DFT results

We ran r²SCAN on tetragonal La2NiAu3Ga4 in #115 and found that its unscreened plasma energy of free electrons is 4.22 eV, its least unscreened plasma energy over polarisations is 2.63 eV, its lowest plasmon is 13.07 eV, its plasmonic quality −ε1/ε2 at 633 nm is 0.21, its sunlight absorbed by an opaque piece is 38 % and its daylight through a 10 nm film is 29 %.
We ran r²SCAN on rhombohedral Sr3Pd7Ga2 in #166 and found that its unscreened plasma energy of free electrons is 3.36 eV, its least unscreened plasma energy over polarisations is 2.67 eV, its lowest plasmon is 7.97 eV, its plasmonic quality −ε1/ε2 at 633 nm is 0.13, its sunlight absorbed by an opaque piece is 41 % and its daylight through a 10 nm film is 28 %.
We ran r2SCAN+rVV10 on monoclinic La4PdPtI2 in #10 and found that its states at the Fermi level per eV per atom of its element (La 5d) is 1.19, its states at the Fermi level per eV per atom of its element (La 4f) is 0.15, its states at the Fermi level per eV per atom of its element (Pd 4d) is 0.059, its states at the Fermi level per eV per atom of its element (Pt 5d) is 0.053 and its states at the Fermi level per eV per atom of its element (I 5p) is 0.060.
When monoclinic Ge2SiAs3 in #12 is calculated with r2SCAN+rVV10, the shear modulus is 23.9 GPa, the Young's modulus is 57.9 GPa, the Poisson ratio is 0.21, the density is 4.71 g/cm³, the hydrostatic bulk modulus is 22.6 GPa and the universal anisotropy index is 4.4.
We ran r2SCAN+rVV10 on tetragonal Cs2SeBr4 in #139 and found that its mean Bader basin volume (Cs) is 38.3 Å³, its mean Bader basin volume (Se) is 28.5 Å³ and its mean Bader basin volume (Br) is 39.4 Å³.
When orthorhombic Ca3Pd2Au in #65 is calculated with PBEsol, the density of states within about 0.2 eV of the Fermi level is 0.311 states/eV per atom, the shear modulus (Hill average) is 26.51 GPa, the Young's modulus (Hill average) is 69.51 GPa, the Poisson's ratio (Hill average) is 0.311, the longitudinal speed of sound in a polycrystal is 3.767 km/s and the transverse speed of sound in a polycrystal is 1.973 km/s.
We ran HSE06, as a correction to r2SCAN on the β-Gd2Mo3O12 (201) surface in #113 and found that its surface electron affinity by HSE06 is 3.72 eV and its surface ionisation energy by HSE06 is 8.81 eV.
When orthorhombic La2HfO5 in #63 is calculated with r²SCAN, the gap slope with pressure is 2.9 meV/GPa, the calculated gap slope with log volume is -0.37 eV, the calculated least direct gap slope with log volume is 0.21 eV and the hydrostatic bulk modulus is 127 GPa.
We ran r2SCAN, with independent particles on orthorhombic Sr2Rh5B4 in #69 and found that its film's extinction coefficient k at 365 nm is 2.03 and its film's refractive index n at 365 nm is 2.36.
When hexagonal La3AuSiSe7 in #173 is calculated with r2SCAN and r2SCAN+rVV10, the highest polar longitudinal frequency is 445 cm-1.
We ran r²SCAN on Cu3Au-type ScIr3 and found that its Young's modulus is 318 GPa, its Poisson ratio is 0.30, its density is 17.2 g/cm³, its hydrostatic bulk modulus is 265 GPa, its universal anisotropy index is 1.2 and its bulk over shear modulus is 2.17.
We ran PBEsol on tetragonal SrCaTi2N4 in #99 (remark: doubtful) and found that its mean electron effective mass is 0.22 m_e.
When trigonal Pb3HgS2Te2 in #156 is calculated with PBEsol, the lowest optical phonon at the zone centre (negative if imaginary) is 16.16 cm⁻¹.
We ran r2SCAN+U on monoclinic CaFe2F10 in #7 and found that its energy above hull is 8 meV/atom and its density is 3.03 g/cm³.
We ran r²SCAN on tetragonal ScMgIr2 in #123 and found that its states at the Fermi level is 0.32 per eV per atom.
We ran r²SCAN on orthorhombic AcMg2Au in #63 and found that its reflectance (450 nm) is 61 %, its reflectance (550 nm) is 67 %, its reflectance (633 nm) is 62 % and its reflectance (650 nm) is 61 %.
We ran r2SCAN+rVV10 on RhSi(110) on a SnO2(100) substrate and found that its shortest distance across is 1.65 Å and its interface dipole is -0.971 eV.
We ran MACE-MPA-0 (machine-learned potential) on CaIrO3-type Al2O3 and found that its volume is 8.4 Å³/atom. Measurements on Al2O3 (R-3c) find a volume of 8.47 Å³/atom (300 K, diffraction).
We ran r2SCAN+rVV10 on the cubic ScF3 (100) surface (remark: may be polar) and found that its surface energy is 2.15 J/m2.
We ran PBEsol on V_Ge^0 (site 2 of 7) in monoclinic Ge7Si in #11 (Ge-rich limit, 64-atom supercell) and found that its formation energy is 2.08 eV.
We ran r²SCAN on the orthorhombic La5RuSn2 (100) surface in #55 (outermost layer La, subsurface La and Sn) and found that its tensile surface stress averaged over directions is 0.8 N/m.
When Tm_Mo in trigonal MoSeS in #164 (in the growth environment that most promotes this defect) is calculated with r2SCAN+rVV10 with HSE06 band edges (remark: further charges may be stable), the formation energy with Fermi level at valence band top (charge +1) is 3.92 eV, the formation energy with Fermi level at valence band top (charge 0) is 3.44 eV and the formation energy with Fermi level at valence band top (charge -1) is 3.72 eV.
We ran mBEEF on PdAgSn4 in P4/mmm and found that its calculated band gap is 0.00 eV.
When monoclinic LiTlFe2I8 in #12 is calculated with r2SCAN+U+rVV10, the formation energy is -0.49 eV/atom.
We ran r2SCAN+rVV10 on tetragonal La2MnSb4 in #115 and found that its elastic constant (C11) is 109 GPa, its elastic constant (C12) is 49.0 GPa, its elastic constant (C13) is 47.6 GPa, its elastic constant (C33) is 60.8 GPa, its elastic constant (C44) is 36.1 GPa and its elastic constant (C66) is 47.5 GPa.
We ran r²SCAN on Mg6AgZn2 in P-3m1 and found that its width of hyperbolic range is 0.00 eV and its mean interband ε2 from 800 to 2500 nm is 66.
We ran r2SCAN shifted to the HSE06 gap on monoclinic Ca2LaSbO6 in #7 and found that its refractive index at long wavelengths is 1.90, its electronic permittivity is 3.59, its refractive index at 589 nm is 1.92, its birefringence at long wavelengths is 0.025, its birefringence at 589 nm is 0.027 and its Abbe number is 46.
When MnMoSe4 in P-6m2 is calculated with r2SCAN+rVV10, the volume is 20.7 Å³/atom.
When orthorhombic Rb2NpO3 in #36 is calculated with r²SCAN, the site moments (Np) is 2.30 μB.
When orthorhombic Sr2Pd5Ga4 in #69 is calculated with r²SCAN, the states at the Fermi level is 0.39 per eV per atom.
When orthorhombic Sr3PdAs2 in #62 is calculated with r2SCAN+rVV10, the energy above hull is 7 meV/atom, the cohesive energy is 3.93 eV/atom and the density is 5.22 g/cm³.
We ran rev-vdW-DF2 on tetragonal Ba3Lu2O7 in #139 (at a pressure of 6 GPa) and found that its density of states within about 0.4 eV of the Fermi level is 0.817 states/eV per atom.